{"compound": "strontium calcium lead bromide SrCaPb2Br8", "space_group": "#10", "method": "HSE06", "computed bandgap energy [eV]": 3.98}
{"compound": "bismuth magnesium vanadium oxide BiMgVO5", "space_group": "#14", "system": "tin substituting for bismuth (Sn_Bi)", "method": "HSE06", "remark": "further charges may be stable", "transition level ε(1+/1-) measured from the VBM [eV]": 2.46, "transition level ε(1+/1-) measured down from the CBM [eV]": 1.93}
{"compound": "Rh3ZnIn2 intermetallic", "space_group": "#123", "method": "r2SCAN", "G [GPa]": 79.3, "modulus of elasticity [GPa]": 208, "Poisson's ratio (μ)": 0.31, "density [g cm⁻³]": 10.9, "bulk modulus (K) [GPa]": 180, "Ranganathan–Ostoja-Starzewski anisotropy index": 0.22}
{"compound": "tetragonal CsN3", "method": "r2SCAN", "high-frequency relative permittivity": 2.54, "ε0 − ε∞": 3.15, "refraction index": 1.59, "Δn": 0.171, "below-gap reflectance": 0.053, "electronic polarizability [Å³ per formula unit]": 7.08}
{"compound": "titanium niobium carbide Ti5NbC3", "space_group": "#12", "method": "r2SCAN", "maximum local magnetic moment [μ_B]": 0.04, "magnetisation μ0M [T]": 0.02, "abs((N_↑ − N_↓)/(N_↑ + N_↓)) at EF [%]": 11}
{"compound": "Na2GeO3", "space_group": "#36", "system": "holes", "method": "HSE06 + SOC", "highest power factor normalised by the relaxation time at room temperature [×10¹⁰ W/(m K² s)]": 21, "highest power factor normalised by the relaxation time at 600 K [×10¹⁰ W/(m K² s)]": 23, "highest power factor normalised by the relaxation time at 900 K [×10¹⁰ W/(m K² s)]": 21}
{"compound": "Pd6Cu2Zn intermetallic", "space_group": "#69", "method": "r2SCAN", "unscreened Drude plasma energy [eV]": 6.14, "lowest of the three principal unscreened plasma energies [eV]": 5.69, "LSPR quality factor −ε′/ε″ (λ = 633 nm)": 0.63, "total solar absorptance of an opaque surface [%]": 32, "luminous transmittance of a 10 nm thick film [%]": 28, "hyperbolic window width [eV]": 0.00}
{"compound": "pseudowollastonite-type SrSiO3", "system": "cobalt substituting for silicon (Co_Si) (site 2 of 2), 1 in every 6 substituted", "method": "PBEsol", "cell spin magnetic moment [μ_B]": 3, "maximum site-projected spin moment [μ_B]": 1.884}
{"compound": "barium manganese oxide Ba2MnO3", "space_group": "#15", "system": "fluorine substituting for oxygen (F_O) (site 2 of 4), 1 in every 12 substituted", "method": "HISS", "remark": "not the ground state", "computed largest energy gap near the Fermi level [eV]": 1.484, "computed HOMO-LUMO energy gap ΔEHL [eV]": 1.484, "cell spin magnetic moment [μ_B]": 19, "maximum site-projected spin moment [μ_B]": 4.175}
{"compound": "lithium niobium oxide LiNb3O8", "space_group": "#14", "method": "PBE0", "εs": 34.8, "experiment": "static permittivity = 34"}
{"compound": "Cd2Pb4O4BrCl3", "space_group": "#1", "system": "(010) in-plane biaxial strain of -0.75%", "method": "r2SCAN+rVV10", "a [Å]": 6.395, "lattice parameter b [Å]": 7.036, "lattice constant c [Å]": 7.588, "density [g cm⁻³]": 7.159, "nearest-neighbor distance averaged over all atoms [Å]": 2.365, "shortest bond length from O to its first coordination sphere [Å]": 2.132}
{"compound": "CdAg2SiTeS3", "space_group": "#8", "system": "nickel substituting for silver (Ni_Ag)", "method": "r2SCAN, against HSE06's band edges", "EC − ED [eV]": 0.97, "deepest defect level measured from the nearest band edge [eV]": 0.53}
{"compound": "sodium silver bromide NaAg2Br4", "space_group": "#74", "method": "r2SCAN+rVV10", "CIELAB lightness L*": 28, "a*": -5, "CIE 1976 b* coordinate": -9, "CIE 1976 a,b chroma": 10}
{"compound": "Cs2AuNbS4", "space_group": "Fddd", "method": "r2SCAN+rVV10", "ΔEf [eV atom⁻¹]": -1.18}
{"compound": "barium silver telluride Ba2AgTe4", "space_group": "#115", "method": "r2SCAN+rVV10", "remark": "metallic, and in good metals electrons carry most of the heat", "B/G": 2.19, "speed of longitudinal sound waves [km s⁻¹]": 3.22, "shear-wave speed cs [km s⁻¹]": 1.72, "Debye-averaged speed of sound [km s⁻¹]": 1.92, "Debye temperature (ΘD) [K]": 176, "minimum lattice thermal conductivity [W m-1 K-1]": 0.35}
{"compound": "hafnium molybdenum phosphide HfMoP", "space_group": "#189", "method": "r2SCAN", "bulk modulus B0 [GPa]": 216}
{"compound": "manganotantalite (Ta2MnO6)", "method": "r2SCAN+U", "electron effective mass along c [m₀]": 1.9, "electron m* (∥ b) [m₀]": 2.7, "electron effective mass along a [m₀]": 17}
{"compound": "Cr2SiO4", "space_group": "#70", "method": "r2SCAN+U", "a [Å]": 5.686, "lattice parameter b [Å]": 9.687, "lattice constant c [Å]": 11.179, "experiment": "a = 5.7, b = 9.585, c = 11.165 Å (diffraction, on the paper's own axes)"}
{"compound": "ZrTi2Mn intermetallic", "space_group": "#71", "method": "r2SCAN", "maximum ρλ over the transport axes [×10⁻¹⁶ Ω m²]": 14.9}
{"compound": "CaIrAl6", "space_group": "P4/mmm", "method": "r2SCAN", "Vzz at the Ca nucleus [×10²¹ V/m²]": 2.29, "asymmetry parameter of the electric field gradient at Ca": 0.00, "magnitude of e²qQ/h at the Ca site [MHz]": 2.25, "highest Ca NQR frequency [MHz]": 0.483}
{"compound": "Ba2Ga5Al3", "space_group": "Ibam", "method": "r2SCAN", "maximum ρλ over the transport axes [×10⁻¹⁶ Ω m²]": 53.4}
{"compound": "C4H18CaCl2O8", "space_group": "#15", "method": "r2SCAN+rVV10", "volume per atom [Å3/atom]": 9.0, "experiment": "volume = 9.49 Å³/atom (293 K, diffraction)"}
{"compound": "Pd2Ni2ZrHf2Sb4", "space_group": "#6", "method": "r2SCAN", "DOS at EF [per eV per atom]": 0.25}
{"compound": "Sr2RhIrGa4", "space_group": "Amm2", "method": "r2SCAN", "bulk modulus B0 [GPa]": 64}